Simulation summary

formula & space group & case & observed & functional & volume [Å³/atom] \\
\hline
monoclinic HfO$_8$Zr$_3$ & #12 & - & - & DFT (PBE) & 13.0 \\
rock-salt SeSr & - & -3% (001) biaxial strain & unstrained SeSr (Fm-3m): volume = 30.23 Å³/atom (diffraction) & PET-OMat-S (machine-learned potential) & 29.8 \\
BaLaInTe3 & C2/m & - & - & HSE06 hybrid DFT & 39.2 \\
half-Heusler NiSbSc & - & - & - & PET-OMat-S (machine-learned potential) & 18.9 \\